Computed values

| Crystal | Space group | Theory | Phonon contribution to the entropy (T = 50 K) [J/(mol K)] | Phonon contribution to the entropy (T = 100 K) [J/(mol K)] | Phonon contribution to the entropy (T = 200 K) [J/(mol K)] | Phonon contribution to the entropy (T = 298 K) [J/(mol K)] | Phonon contribution to the entropy (T = 600 K) [J/(mol K)] | Phonon contribution to the entropy (T = 1000 K) [J/(mol K)] | observed |
|---|---|---|---|---|---|---|---|---|---|
| Ca(PF6)F | P-1, #2 | r²SCAN | 17.1 | 52.2 | 120.6 | 179.1 | 310.5 | 418.5 | - |
| Mg2FeIrO6 | R3 | r2SCAN+U | 6 | 29 | 98 | 165 | 314 | 435 | - |
| MgH4S2I2 | Cmm2, #35 | r2SCAN+rVV10 | 44.1 | 105.3 | 192.6 | 253.8 | 373.5 | 470.7 | - |
| Ba3ScIrO6 | R-3c | r²SCAN | 23 | 79 | 185 | 270 | 442 | 579 | - |
| Al3Sn(BO3)4 | R32 | r²SCAN | 8 | 42 | 142 | 242 | 494 | 720 | - |
| Sr2CaP2 | Cmc2_1, #36 | r2SCAN+rVV10 | 20.5 | 61.5 | 128.5 | 174.0 | 258.5 | 321.5 | - |
| Ba4SrF10 | I4/m, #87 | r²SCAN | 40 | 142 | 332 | 465 | 716 | 904 | - |
| ThCr2Si2-type BaRh2As2 | I4/mmm | r²SCAN | 25.0 | 70.0 | 140.0 | 186.0 | 271.0 | 334.0 | - |
| 6H-Ba3Cr2WO9 | P6_3/mmc, #194 | r2SCAN+U | 22 | 86 | 213 | 320 | 549 | 732 | - |
| TmCrO3 | Pnma | r2SCAN+U | 5.5 | 21.0 | 57.5 | 91.0 | 165.5 | 226.0 | - |
| Ca5GeSe6 | C2/m, #12 | r2SCAN+rVV10 | 48 | 157 | 326 | 438 | 642 | 794 | - |
| BaPr2ZnS5 | I4/mcm | r²SCAN | 37.8 | 114.3 | 234.0 | 315.0 | 466.2 | 579.6 | - |
| orthorhombic silicon diselenide (SiSe2) | - | r2SCAN+rVV10 | 19.2 | 42.3 | 77.1 | 102.3 | 150.9 | 188.4 | SiSe2 (phase not stated): standard entropy 94.2 J/(mol K) (298 K) |
| Li8CoO6 | P6_3cm, #185 | r2SCAN+U | 4 | 30 | 118 | 212 | 429 | 609 | - |
| ScSeS | P-1, #2 | r²SCAN | 9.3 | 30.6 | 68.1 | 94.5 | 144.6 | 182.4 | - |
| Mg3ZnV8O16 | C2, #5 | r2SCAN+U | 11 | 70 | 249 | 428 | 840 | 1179 | - |
| Sr3AlSb3 | Cmce | r2SCAN+rVV10 | 49.0 | 126.0 | 229.6 | 295.4 | 415.1 | 503.3 | - |
| NiAs-type manganese selenide (MnSe) | - | r²SCAN | 8.2 | 27.6 | 56.8 | 75.6 | 109.8 | 135.2 | MnSe (Fm-3m): standard entropy 90.8 J/(mol K) (298.15 K, evaluated compilation) |
| InAlN2 | Pna2_1, #33 | r²SCAN | 3.6 | 14.8 | 40.0 | 64.0 | 120.4 | 168.0 | - |
| LiZrNiGa | F-43m | r²SCAN | 5.6 | 28.0 | 72.0 | 105.2 | 170.4 | 220.4 | - |
| Hf2Ag | I4/mmm, #139 | r²SCAN | 18.0 | 51.9 | 97.8 | 126.3 | 177.9 | 216.0 | - |
| paramontroseite vanadium dioxide (VO2) | - | r2SCAN+U | 1.5 | 8.1 | 27.3 | 46.2 | 89.7 | 125.7 | VO2 (alpha, monoclinic, P21/c): standard entropy 51.5 J/(mol K) (298 K) |
| Tl3BS3 | P2_1/m, #11 | r²SCAN | 91.0 | 164.5 | 256.2 | 315.7 | 429.1 | 515.9 | - |
| Rb3CrCl6 | R-3c | r2SCAN+U+rVV10 | 63 | 158 | 298 | 390 | 559 | 686 | - |
| BaTi2F10 | C2/c, #15 | r²SCAN | 31 | 95 | 216 | 313 | 515 | 675 | - |
| RbNdS2 | R-3m, #166 | r2SCAN+rVV10 | 19.2 | 54.4 | 109.2 | 146.0 | 213.6 | 264.4 | - |
| CaMg(TeO3)2 | C2/c | r²SCAN | 29 | 78 | 167 | 238 | 389 | 510 | - |
| Mn3AlC | Pm-3m, #221 | r²SCAN | 6.0 | 29.5 | 79.0 | 117.5 | 196.0 | 257.5 | - |
| layered perovskite Ca3Ti2O7 | - | r²SCAN | 10 | 48 | 145 | 230 | 414 | 560 | standard entropy 234.8 J/(mol K) (298 K) |
| CuIrSiS4 | Imma, #74 | r²SCAN | 9.1 | 37.8 | 105.0 | 160.3 | 271.6 | 359.1 | - |
| TlAuH2Cl8 | P-1, #2 | r2SCAN+rVV10 | 86 | 186 | 328 | 424 | 610 | 754 | - |
| Na2Ag3Cl8 | C2/m, #12 | r2SCAN+rVV10 | 87 | 214 | 400 | 521 | 742 | 907 | - |